First-principles data

## Cr2TaO6 (P21)
HSE06+D3 results
calculated band gap: 1.50 eV

## KCl, Rb at the K position, sublattice concentration 1/16
HSE06@PBE results
calculated widest gap near the Fermi level: 6.566 eV
calculated gap between filled and empty levels: 6.566 eV
expt.: undoped KCl (rock salt, Fm-3m): band gap = 8.7 eV (mostly low-temperature values)

## AlBN2 (R3m), ε_biax = -1% in the (11-20) plane
GW (G0W0@PBE) results
calculated band gap: 4.59 eV

## MoHgO4 (C2/c)
r2SCAN+rVV10 results
volume: 13.4 Å³ per atom
expt.: volume = 13.58 Å³/atom (diffraction)

## SiCCl3F3 (C2/m)
r2SCAN+D4 results
net magnetic moment: 0.00 μB per atom

## Ni2ZrSb (P6_3/mmc)
SevenNet-0 (machine-learned potential) results
volume: 16.1 Å³ per atom

## Co3ZnH (Pm-3m)
DFT-PBEsol results
net magnetic moment: 0.77 μB per atom

## TiNbC (P3m1)
PET-OMat-S (machine-learned potential) results
remark: doubtful: the cell is unstable against strain in DFT
elastic constant C44: 33.44 GPa
Poisson's ratio (Hill average): 0.342
longitudinal speed of sound in a polycrystal: 6.294 km/s
transverse speed of sound in a polycrystal: 3.084 km/s
elastic Debye temperature: 430.4 K